{"compound": "In4Ga2Te3Se3", "space_group": "P3m1", "system": "at 8 GPa", "method": "LDA (VWN)", "calculated Eg^dir [eV]": 0.552}
{"compound": "Ti-Ta-Al compound Ti2TaAl3", "space_group": "Cmmm", "system": "(0 1 0) face, film thickness 5.9 Å", "method": "optB88-vdW", "remark": "doubtful: it includes the strain energy of another functional's geometry", "surface energy [J m-2]": 1.72}
{"compound": "Ti4Sb2P", "space_group": "Pbam", "method": "r²SCAN", "distance between the nearest titanium and phosphorus atoms [Å]": 2.35, "distance between the nearest titanium and antimony atoms [Å]": 2.76}
{"compound": "Y2GeO4(CO3)", "space_group": "P-1", "method": "r²SCAN", "second-order elastic constant C11 [GPa]": 234, "second-order elastic constant C12 [GPa]": 63.8, "second-order elastic constant C13 [GPa]": 90.6, "second-order elastic constant C22 [GPa]": 232, "second-order elastic constant C23 [GPa]": 90.3, "second-order elastic constant C33 [GPa]": 225}
{"compound": "Ge5Te4Se", "space_group": "I4/mmm", "method": "r2SCAN with spin–orbit coupling", "remark": "The undoped crystal's own electrons and holes change the coefficient by 10 μV/K or more up to 10¹⁸ per cm³ at 300 K, up to 10¹⁹ at 600 K and up to 10²⁰ at 900 K, and the second set's often at heavier doping and lower temperature too. Those values hang on the gap, and on giving electrons and holes the same relaxation time. r2SCAN usually makes a gap too narrow. HSE06 gives these bands a gap of 0.25 eV", "intrinsic σ/τ at 600 K [×10¹⁸ per Ω m s]": 7.9, "intrinsic σ/τ at 900 K [×10¹⁸ per Ω m s]": 19}
{"compound": "lead tin telluride Pb4SnTe5", "space_group": "R-3m", "system": "-3% (0001) biaxial strain", "method": "GFN1-xTB (tight binding)", "lowest optical phonon frequency at Γ (imaginary shown as negative) [cm⁻¹]": 47.66}
{"compound": "Sc-Zr-Ru-Rh compound ScZrRuRh", "space_group": "P4mm", "method": "r²SCAN", "unscreened free-carrier plasma energy ħω_p [eV]": 3.60, "minimum Drude plasma frequency over polarization directions [eV]": 3.05, "lowest plasmon energy ħω_pl [eV]": 11.71, "Q_LSP (−ε′/ε″) at 633 nm": 0.06, "total solar absorptance of an opaque surface [%]": 44, "visible light transmittance of a 10 nm film [%]": 30}
{"compound": "Zr-Cu-Ga compound Zr2Cu2Ga", "space_group": "P4/mbm", "method": "r²SCAN", "4d-projected electron count per Zr site in the occupied bands": 3.1, "EF-referenced center of mass of the occupied Zr 4d partial DOS [eV]": -1.90, "3d-projected electron count per Cu site in the occupied bands": 9.6, "EF-referenced center of mass of the occupied Cu 3d partial DOS [eV]": -3.59, "4s-projected electron count per Ga site in the occupied bands": 1.2, "EF-referenced center of mass of the occupied Ga 4s partial DOS [eV]": -6.75}
{"compound": "U2Pd2Sn", "space_group": "P4/mbm", "method": "r²SCAN", "electronic density of states near the Fermi level (within about 0.2 eV) [states/eV per atom]": 1.139, "spin polarisation near the Fermi level [%]": 43.49, "largest local magnetic moment (spin contribution) [μ_B]": 2.394, "experiment": "ordered moment 1.89 μB (for U)"}
{"compound": "Cd2Zn4STe4Se", "space_group": "Cm", "method": "Stillinger-Weber (force field)", "bulk modulus B [GPa]": 60}
{"compound": "Zr-Rh-Ir-Cu compound ZrRhIrCu", "space_group": "Pmmm", "method": "r²SCAN", "reflectivity for light of wavelength 450 nm [%]": 61, "reflectivity for light of wavelength 550 nm [%]": 59, "reflectivity for light of wavelength 633 nm [%]": 58, "reflectivity for light of wavelength 650 nm [%]": 58}
{"compound": "Ba-Ca-Sn compound Ba3CaSn2", "space_group": "Ibam", "method": "r²SCAN", "modulus of rigidity [GPa]": 12.0, "modulus of elasticity in tension [GPa]": 29.9, "Poisson coefficient": 0.25, "ρ_calc [g/cm3]": 4.44, "bulk modulus of elasticity [GPa]": 18.0, "A^U": 0.96}